Formula, Symmetry, Case, experiment, Method, Remark, Highest-frequency Γ mode without LO–TO splitting [cm^-1]
KHC4O4Cl2, P1, -, -, r2SCAN, without LO-TO splitting, 2087
stannite Cu2HgGeS4, I-42m, "-2.25% uniaxial strain along [110], other dimensions held", -, MACE-MPA-0 (machine-learned potential), without LO-TO splitting, 340
MoPt5, "Cmmm, #65", on the lattice of FePt5, -, HSE06, without LO-TO splitting, 195
Rb2NpO2Br4, "C2/m, #12", -, -, r²SCAN+rVV10, has imaginary modes; without LO-TO splitting, 944
BaCuGaSn2, "I4mm, #107", -, -, PBEsol, without LO-TO splitting, 200
FrICl2, "R-3m, #166", -, -, SG4, without LO-TO splitting, 264
monoclinic Ba2MgSi2O7, -, -, -, r2SCAN, without LO-TO splitting, 978
Ga2S3, R-3, -, "Ga2S3 (Cc): highest zone-centre phonon = 411 cm⁻¹ (powder, infrared spectroscopy)", r2SCAN, without LO-TO splitting, 354
Hf2Co, "I4/mcm, #140", -, -, HSE06, without LO-TO splitting, 227
BaSnNb2O8, "C2/m, #12", -, -, r2SCAN, has imaginary modes; without LO-TO splitting, 905
La2AgSi, "Fm-3m, #225", -, -, PBEsol, without LO-TO splitting, 189
Sn3PbSi2, Imm2, -, -, LDA, without LO-TO splitting, 335
Ca4SSe3, "Cmmm, #65", -1.2% biaxial strain in the (001) plane, -, PBEsol, without LO-TO splitting, 270
Li2CaMgBr4Cl2, "P1, #1", +2% uniaxial strain along [010], -, PBEsol, without LO-TO splitting, 291
H3CdSI3, "P1, #1", -, -, PET-MAD-S 1.6+D3(BJ) (machine-learned potential), without LO-TO splitting, 2296
InGaSSe, "Cm, #8", -, -, rev-vdW-DF2, without LO-TO splitting, 282
Ba2SiS4, "P2_1/m, #11", -, -, r²SCAN+rVV10, without LO-TO splitting, 537
In2BNP2, Cm, -, -, r2SCAN, without LO-TO splitting, 923
NaSnN, P63mc, -, -, rev-vdW-DF2, without LO-TO splitting, 514
CdO, "P6_3/mmc, #194", -, "CdO (rocksalt, Fm-3m): highest zone-centre phonon = 262 cm⁻¹ (infrared measurements)", r2SCAN, without LO-TO splitting, 386
CrSi2, "Fddd, #70", -, "CrSi2 (P6222): highest zone-centre phonon = 456 cm⁻¹ (the highest Raman-active mode, at 295 K, by Raman spectroscopy, on a single crystal)", AM05, without LO-TO splitting, 524
ZrVO4, P21/c, -, -, r²SCAN+U, has imaginary modes; without LO-TO splitting, 794
MgTi2O4 spinel, "Fd-3m, #227", +2% uniaxial strain along [001], -, HSEsol, without LO-TO splitting, 652
C4H7I2NS2, "Cc, #9", +0.8% uniaxial strain along [010], -, PBEsol, without LO-TO splitting, 3053
Lu2Pd2Ge, "Immm, #71", -, -, MACE-MPA-0 (machine-learned potential), without LO-TO splitting, 202
LiCd2GaSe4, "I-4, #82", -, -, MACE-MPA-0 (machine-learned potential), without LO-TO splitting, 327
CdZn3SeTe3, "Amm2, #38", -, -, Stillinger-Weber (force field), without LO-TO splitting, 297
UAg2Si2, P4/nmm, -, -, PET-OMat-S (machine-learned potential), without LO-TO splitting, 357
CdAlPS, "R3m, #160", -, -, PBEsol, without LO-TO splitting, 420
Li4Pd4Ge, "I4/mmm, #139", -, -, PBEsol, without LO-TO splitting, 448
SrIn5O8, "F-43m, #216", -, -, MACE-MPA-0 (machine-learned potential), without LO-TO splitting, 568
LiMnF4·H2O, "Pnma, #62", -, -, r²SCAN+U, without LO-TO splitting, 3748